* Ag2PdGeSe4 (I-4): r2SCAN+rVV10 E_above_hull 143 meV atom⁻¹, cohesive energy of the solid 3.34 eV atom⁻¹, DOS at the Fermi level 0.74 per eV per atom, Sommerfeld constant without mass enhancement 13.92 mJ/(mol K²), mass density 6.05 g cm⁻³
* Ta2FeGa3 (#194): r²SCAN E_above_hull 0.0 meV atom⁻¹, cohesive energy of the solid 5.11 eV atom⁻¹, DOS at the Fermi level 0.29 per eV per atom, Sommerfeld constant without mass enhancement 4.14 mJ/(mol K²), mass density 11.88 g cm⁻³, ΔHf (incl. SOC) -0.262 eV atom⁻¹
* ZrTiSi (I4/mmm): r²SCAN E_above_hull 14 meV atom⁻¹, cohesive energy of the solid 5.84 eV atom⁻¹, DOS at the Fermi level 0.51 per eV per atom, Sommerfeld constant without mass enhancement 3.57 mJ/(mol K²), mass density 5.22 g cm⁻³
* Ta2NbMo (#225): r²SCAN E_above_hull 39 meV atom⁻¹, cohesive energy of the solid 7.07 eV atom⁻¹, DOS at the Fermi level 1.06 per eV per atom, Sommerfeld constant without mass enhancement 9.96 mJ/(mol K²), mass density 13.24 g cm⁻³, ΔHf (incl. SOC) -0.083 eV atom⁻¹
* Yb5Pb3 (#193): r²SCAN E_above_hull 0.0 meV atom⁻¹, cohesive energy of the solid 2.97 eV atom⁻¹, DOS at the Fermi level 2.32 per eV per atom, Sommerfeld constant without mass enhancement 43.68 mJ/(mol K²), mass density 9.89 g cm⁻³, ΔHf (incl. SOC) -0.691 eV atom⁻¹; vs observed: formation enthalpy -462 kJ/mol (298 K, Knudsen effusion mass spectrometry)
* Yb3PbO (#221): r²SCAN E_above_hull 0.0 meV atom⁻¹, cohesive energy of the solid 4.06 eV atom⁻¹, DOS at the Fermi level 0.29 per eV per atom, Sommerfeld constant without mass enhancement 3.35 mJ/(mol K²), mass density 11.22 g cm⁻³, ΔHf (incl. SOC) -1.695 eV atom⁻¹
* AgTi4S8 (#216): r²SCAN E_above_hull 22 meV atom⁻¹, cohesive energy of the solid 4.84 eV atom⁻¹, DOS at the Fermi level 0.48 per eV per atom, Sommerfeld constant without mass enhancement 14.7 mJ/(mol K²), mass density 3.55 g cm⁻³
* YMnPdSi2 (#119): r²SCAN E_above_hull 0.0 meV atom⁻¹, cohesive energy of the solid 4.99 eV atom⁻¹, DOS at the Fermi level 0.31 per eV per atom, Sommerfeld constant without mass enhancement 3.70 mJ/(mol K²), mass density 6.00 g cm⁻³
* CoRuZnSn (#216): r²SCAN E_above_hull 127 meV atom⁻¹, cohesive energy of the solid 3.94 eV atom⁻¹, DOS at the Fermi level 0.27 per eV per atom, Sommerfeld constant without mass enhancement 2.56 mJ/(mol K²), mass density 9.99 g cm⁻³, ΔHf (incl. SOC) -0.001 eV atom⁻¹
* Sc5MgNi4 (#123): r²SCAN E_above_hull 5 meV atom⁻¹, cohesive energy of the solid 4.43 eV atom⁻¹, DOS at the Fermi level 0.67 per eV per atom, Sommerfeld constant without mass enhancement 15.8 mJ/(mol K²), mass density 4.66 g cm⁻³
* CsLaCu2P2 (P-3m1): r²SCAN E_above_hull 0.0 meV atom⁻¹, cohesive energy of the solid 4.02 eV atom⁻¹, DOS at the Fermi level 0.12 per eV per atom, Sommerfeld constant without mass enhancement 1.68 mJ/(mol K²), mass density 5.44 g cm⁻³
* Li2USe3 (#12): r²SCAN E_above_hull 0.0 meV atom⁻¹, cohesive energy of the solid 4.23 eV atom⁻¹, DOS at the Fermi level 0.17 per eV per atom, Sommerfeld constant without mass enhancement 2.40 mJ/(mol K²), mass density 5.88 g cm⁻³, ΔHf (incl. SOC) -1.534 eV atom⁻¹
* La3AgZn8 (#160): r²SCAN E_above_hull 108 meV atom⁻¹, cohesive energy of the solid 2.47 eV atom⁻¹, DOS at the Fermi level 0.46 per eV per atom, Sommerfeld constant without mass enhancement 13.1 mJ/(mol K²), mass density 7.31 g cm⁻³
* Ba3RhAg (#11): r²SCAN E_above_hull 38 meV atom⁻¹, cohesive energy of the solid 3.09 eV atom⁻¹, DOS at the Fermi level 0.44 per eV per atom, Sommerfeld constant without mass enhancement 5.20 mJ/(mol K²), mass density 5.18 g cm⁻³
* Y2AuP2O (#12): r²SCAN E_above_hull 68 meV atom⁻¹, cohesive energy of the solid 5.42 eV atom⁻¹, DOS at the Fermi level 0.05 per eV per atom, Sommerfeld constant without mass enhancement 0.66 mJ/(mol K²), mass density 6.70 g cm⁻³, ΔHf (incl. SOC) -1.883 eV atom⁻¹
* ThRh2 (#194): r²SCAN E_above_hull 16 meV atom⁻¹, cohesive energy of the solid 6.44 eV atom⁻¹, DOS at the Fermi level 0.23 per eV per atom, Sommerfeld constant without mass enhancement 1.62 mJ/(mol K²), mass density 12.8 g cm⁻³, ΔHf (incl. SOC) -0.858 eV atom⁻¹